compound	symmetry	system	functional	remark	result	experiment
6H-SiC	P63mc	As on Si's site, site 2b at 1/3 2/3 0.83	HSE06	further charges may be stable	(+/0) donor level above the valence band 2.83 eV; donor ionization energy (+/0) 0.08 eV	SiC (4H, P63mc): defect level below the conduction band = 127 meV (for As, donor, cubic site), defect level below the conduction band = 66.8 meV, or 0.0668 eV (for As, donor, hexagonal site)
ZnAg4Ca5	P4/mmm	-	r2SCAN	-	zinc electric field gradient (Vzz) 0.66 ×10²¹ V/m²; EFG asymmetry (Zn) 0.00; abs(CQ) for Zn 1.95 MHz; highest ν_NQR(Zn) 0.585 MHz	-
Al2Ge2O7	C2/c	-	r2SCAN	-	shear modulus 67 GPa; elastic modulus 171 GPa	-
Ga7PSb6	I-4m2	-	HISS	-	calculated lowest direct bandgap 1.129 eV	-
AgSr2	C2/m	-	r2SCAN	-	shear modulus 9.8 GPa; elastic modulus 25.0 GPa; lateral contraction ratio ν 0.28; theoretical density 3.93 g/cm³; bulk modulus (K) 18.5 GPa; universal anisotropy factor AU 0.55	-
HfZrO4	P-1	-	evGW0	-	calculated band gap 6.0 eV	-
In2Cu2TeS3	C2	-	r2SCAN + spin-orbit coupling	The undoped crystal's own electrons and holes change the coefficient by 10 μV/K or more up to 10¹⁹ per cm³ at 600 K and up to 10²⁰ at 900 K, and the second set's often at heavier doping and lower temperature too. Those values, of which some even have their sign reversed, hang on the gap, and on giving electrons and holes the same relaxation time. r2SCAN usually makes a gap too narrow. HSE06 gives these bands a gap of 1.01 eV	number density of carriers of each sign without doping at room temperature 9.4e+15 per cm³; number density of carriers of each sign without doping at 600 K 7.7e+17 per cm³; number density of carriers of each sign without doping at 900 K 4.7e+18 per cm³	-
cotunnite-type CaF2	-	-	r2SCAN	-	calcium electric field gradient (Vzz) -1.80 ×10²¹ V/m²; EFG asymmetry (Ca) 0.66; abs(CQ) for Ca 1.78 MHz; highest ν_NQR(Ca) 0.364 MHz	-
C6H14O5	C2	under 1.5 GPa pressure	HSE06+D3(BJ)	-	calculated lowest direct bandgap 7.878 eV; hole conductivity effective mass (directional harmonic mean) 2.036 m₀	-
CaPdIO6	P-31c	-	r2SCAN	-	atomic volume 13 A^3/atom	-
PbVO3	P4mm	-	r2SCAN+U	-	atomic volume 14 A^3/atom	volume = 13.53 Å³/atom (300 K, diffraction)
Sc3SeS	P2/m	-	PBEsol	-	min. optical phonon freq. at Γ (imag. as negative) 106.1 cm⁻¹	-
La4Ca2Sb3O2	I4/mmm	-	r2SCAN+rVV10	-	calcium electric field gradient (Vzz) -4.45 ×10²¹ V/m²; EFG asymmetry (Ca) 0.00; abs(CQ) for Ca 4.39 MHz; highest ν_NQR(Ca) 0.941 MHz; lanthanum electric field gradient (Vzz) -10.2 ×10²¹ V/m²; EFG asymmetry (La) 0.59	-
Fm-3m Au(100) on C2/m CuNbO3(111), fit 3	-	-	r2SCAN+rVV10	this method failed a lab check: work of separation	work of separation W_sep 0.828 J/m2	-
Ga5InBSb7	R3m	-	HSE06	-	atomic volume 28 A^3/atom	-
OsNdSi3	I4mm	-	r2SCAN	-	CIELAB lightness L* 78; CIE 1976 a* coordinate -1; b* value -1; C*ab 2	-
Pb31LiSe32	Pm-3m	non-spin-polarized	r2SCAN+rVV10	-	formation energy from the elements -0.7 eV per atom	-
Zn2Hg2Se3S	C2	-	r2SCAN+D3(BJ)-ATM	-	hole conductivity effective mass (directional harmonic mean) 0.158 m₀; mixing energy relative to HgZnS2 and HgZnSe2 in the I-42d structure 2.956 meV per atom	-
NiBaP	Cmce	-	r2SCAN	-	formation energy from the elements -1.0 eV per atom	-
Au9Pd3La	C2/m	-	r2SCAN	-	lanthanum electric field gradient (Vzz) 3.45 ×10²¹ V/m²; EFG asymmetry (La) 0.47; abs(CQ) for La 17.2 MHz; highest ν_NQR(La) 3.59 MHz	-
MgGeF4	C2	-	r2SCAN+rVV10 and r2SCAN	signs depend on the cell's orientation	e14 0.18 C/m²; e16 -0.12 C/m²; e21 0.08 C/m²; e22 -0.14 C/m²; e23 -0.07 C/m²; e25 -0.14 C/m²	-
GaBiBa2O6	R-3m	-	r2SCAN	-	per-atom electron population of the occupied Ba(5p) states 5.9; mean energy of the filled barium 5p states measured from the valence band edge -10.63 eV; per-atom electron population of the occupied Bi(6s) states 0.9; mean energy of the filled bismuth 6s states measured from the valence band edge -8.67 eV; per-atom electron population of the occupied Bi(6p) states 1.1; mean energy of the filled bismuth 6p states measured from the valence band edge -3.86 eV	-
Rh2LaSbP	P4/nmm	-	r2SCAN	-	11 component of the elastic stiffness tensor in Voigt notation 226 GPa; 12 component of the elastic stiffness tensor in Voigt notation 86.6 GPa; 13 component of the elastic stiffness tensor in Voigt notation 99.2 GPa; 33 component of the elastic stiffness tensor in Voigt notation 214 GPa; 44 component of the elastic stiffness tensor in Voigt notation 63.6 GPa; 66 component of the elastic stiffness tensor in Voigt notation 56.9 GPa	-
I41/amd Mo2N(100)/Fm-3m K2Se(110) Schottky contact	-	-	r2SCAN+rVV10 with HSE06 band edges	this method failed a lab check: a barrier's change between two metals on one substrate	Schottky barrier to the conduction band 0.25 eV; Schottky barrier to the valence band 2.71 eV	-